First-principles data

According to r2SCAN+SOC, Cr₂FeIr₃ (space group No. 65) has an orbital moments (spins along a, Cr) of 0.063 μB, an orbital moments (spins along a, Fe) of 0.077 μB, an orbital moments (spins along b, Cr) of 0.060 μB and an orbital moments (spins along b, Fe) of 0.076 μB.
At the HSE06 level, Nb2Ni (space group I4/mcm) (+0.8% biaxial strain in the (100) plane) shows a calculated band gap of 0.00 eV.
According to r²SCAN, Cu2AuGeSe4 (space group I-42m) has a bulk modulus of 70 GPa.
According to r2SCAN+SOC, free carriers (electrons) in lithium niobate-type ZnGeO₃ has a Seebeck coefficient at 900 K (doping 1e+18 per cm³) of -464 μV/K, a Seebeck coefficient at 900 K (doping 1e+19 per cm³) of -270 μV/K and a Seebeck coefficient at 900 K (doping 1e+20 per cm³) of -106 μV/K.
According to HSE06, FeTi₂O₂(PO₄)₂ (space group No. 14) has a calculated band gap of 2.63 eV.
According to r2SCAN+rVV10 with HSE06 band edges, substitutional silicon on the gallium site (SiGa) in ordered Ga₀.₇₅Al₀.₂₅Sb (space group No. 215) (in the growth environment that most promotes this defect) has a formation energy with Fermi level in mid gap of 0.81 eV.
According to WC, Sn₂PbO₆ (space group No. 8) has a formation energy of -1.31 eV/atom.
At the r2SCAN+SOC level, ordered In₀.₅Ga₀.₂₅Al₀.₂₅Te (space group No. 5) (remark: The undoped crystal's own electrons and holes change the coefficient by 10 μV/K or more up to 10¹⁹ per cm³ at 600 K and up to 10²⁰ at 900 K, and the second set's often at heavier doping and lower temperature too. Those values, of which some even have their sign reversed, hang on the gap, and on giving electrons and holes the same relaxation time. r2SCAN usually makes a gap too narrow. HSE06 gives these bands a gap of 0.70 eV) shows a undoped Seebeck coefficient with scattering by density of states (300 K) of -417 μV/K, a undoped Seebeck coefficient with scattering by density of states (600 K) of -182 μV/K and a undoped Seebeck coefficient with scattering by density of states (900 K) of -135 μV/K.
According to r²SCAN, Y₇Mg₂Co₂ (space group No. 44) (remark: With all its spins parallel, the crystal lies 33 meV per spin above this order in r2SCAN, which is far more than in the model. So its spins don't follow the model, and none of these values can be relied on) has a mean spins within spheres (Co) of 1.15 μB.
At the HISS level, the Ba₂CN₂I₂(010) surface (space group No. 12) (9.5 Å thin film) (remark: doubtful: it includes the strain energy of another functional's geometry) shows a surface energy of 0.22 J/m2.
According to r²SCAN, Li₃AgSe₂ (space group No. 72) has a mean Bader charge (Li) of 0.89 e, a mean Bader charge (Ag) of 0.15 e and a mean Bader charge (Se) of -1.40 e.
At the r²SCAN level, Hf2V3Rh (space group R-3m) shows a density of 10.53 g/cm³, a mean distance to the nearest neighbour of 2.717 Å, a lattice constant a of 5.132 Å, a lattice constant c of 12.71 Å and a mean distance from the V site to its 12 nearest neighbours of 2.798 Å.
At the r2SCAN+rVV10 level, B1 LaS shows a wavelength (dip in reflectance) of 510 nm and a reflectance (dip in reflectance) of 16 %.
According to r²SCAN, Ba2Pd4PtSb3 (space group P-4m2) has an interband ε2 (3 eV) of 6.8 and an interband ε2 (5 eV) of 6.4.
According to HSE06+SOC, holes in the valence band of Zr(HPO₃)₂ (space group No. 147) has a Seebeck coefficient at 600 K (doping 1e+18 per cm³) of 734 μV/K, a Seebeck coefficient at 600 K (doping 1e+19 per cm³) of 536 μV/K, a Seebeck coefficient at 600 K (doping 1e+20 per cm³) of 338 μV/K and a Seebeck coefficient at 600 K (doping 1e+21 per cm³) of 145 μV/K.
According to r2SCAN+U, Ca₂CoNbO₆ (space group No. 14) (600 K) has a lattice thermal conductivity (a) of 4.2 W/(m K), a lattice thermal conductivity (b) of 4.0 W/(m K) and a lattice thermal conductivity (c) of 4.2 W/(m K).
According to r2SCAN+rVV10, a-Ge₄₅Sb₁₈Se₃₇ (at.%) (remark: a learned potential made the glass; this method failed its lab check; its conductivities tend to be low) has a Allen-Feldman thermal conductivity (600 K) of 0.196 W/(m K).
According to r²SCAN, Au2InGaO6 (space group C2/c) has a bulk modulus of 160 GPa.
According to r2SCAN shifted to the HSE06 gap+SOC, Bi₂InTaO₇ (space group No. 74) has a refractive index at 589 nm (along a) of 2.62, a refractive index at 589 nm (along b) of 2.58 and a refractive index at 589 nm (along c) of 2.56.
Experiment gives unstrained C (P63/mmc) a highest zone-centre phonon of 1338 cm⁻¹ (polycrystal, UV Raman). At the r2SCAN+rVV10 level, graphite (C) (space group P63/mmc) (+2.4% shear strain between [11-20] and [0001]) (remark: doubtful: the differences between the cells may be largely numerical noise or rounding; without LO-TO splitting) shows a highest zone-center phonon frequency of 1611 cm-1.
At the r2SCAN+rVV10 level, Sr₅Si₂P₆ (space group No. 55) (300 K) shows a median speed (heat carriers along the worst direction) of 2.2 km/s and a median lifetime (heat carriers along the worst direction) of 16 ps.
At the r²SCAN level, Ba₂TmRuO₆ (space group No. 225) shows a rms displacement along one axis at 0 K (Ba) of 0.036 Å, a rms displacement along one axis at 0 K (Tm) of 0.028 Å, a rms displacement along one axis at 0 K (Ru) of 0.028 Å and a rms displacement along one axis at 0 K (O) of 0.060 Å.
According to r²SCAN, ZnSnSbP (space group No. 9) has a shear modulus of 34 GPa and a Young's modulus of 86 GPa.
At the r2SCAN with HSE06 band edges level, an oxygen vacancy (VO) in ordered Mg₀.₇₅Zn₀.₂₅O (space group No. 47) (crystallographic site 2s, (x, y, z) = (0.5, 0, 0.24)) (remark: further charges may be stable) shows a zero phonon line (electron capture at charge +2) of 2.53 eV, a relaxation energy (electron capture at charge +2) of 1.08 eV, a mean phonon energy (electron capture at charge +2) of 59 meV, a lower bound on the Huang Rhys factor (electron capture at charge +2) of 18.4, a classical barrier to nonradiative capture (electron capture at charge +2) of 0.48 eV and an emission peak if radiative (electron capture at charge +2) of 1.44 eV.
According to MACE-MPA-0 (machine-learned potential), BaOsRuO6 (space group P312) has a lowest optical phonon at the zone centre (negative if imaginary) of 72.05 cm⁻¹.
At the r²SCAN level, CaMnRhGe₂ (space group No. 119) shows a log moment slope with log volume of 0.61 and a hydrostatic bulk modulus of 94.9 GPa.
According to r2SCAN+U, CoInTeO₆ (space group No. 149) has a rms displacement along one axis at 0 K (Co) of 0.033 Å, a rms displacement along one axis at 0 K (In) of 0.032 Å, a rms displacement along one axis at 0 K (Te) of 0.027 Å and a rms displacement along one axis at 0 K (O) of 0.051 Å.
At the r²SCAN level, Zr4RhAg (space group Cmmm) shows a unscreened plasma energy of free electrons of 3.43 eV, a least unscreened plasma energy over polarisations of 3.33 eV, a lowest plasmon of 14.78 eV, a plasmonic quality −ε1/ε2 at 633 nm of 0.16, a sunlight absorbed by an opaque piece of 38 % and a daylight through a 10 nm film of 18 %.
According to HISS, Ti₃AuN (space group No. 221) ((001) biaxial strain, ε = +2%) (remark: doubtful: the cells may be in different spin or electronic states, so their differences needn't come from the stated change) has a lowest optical phonon at the zone centre (negative if imaginary) of 133.8 cm⁻¹.
According to r²SCAN, Hf₆NiGa₂ (space group No. 189) has a shear modulus of 72.8 GPa, a Young's modulus of 184 GPa, a Poisson ratio of 0.26, a density of 12.2 g/cm³, a hydrostatic bulk modulus of 129 GPa and a universal anisotropy index of 0.07.
According to PBEsol, Ca₂AuBi (space group No. 225) ((001) biaxial strain, ε = -2.25%) has a lowest optical phonon at the zone centre (negative if imaginary) of 32.53 cm⁻¹.
At the rVV10 level, CoAsO₄ (space group No. 12) (under 6 GPa pressure) shows a lowest optical phonon at the zone centre (negative if imaginary) of 217.3 cm⁻¹.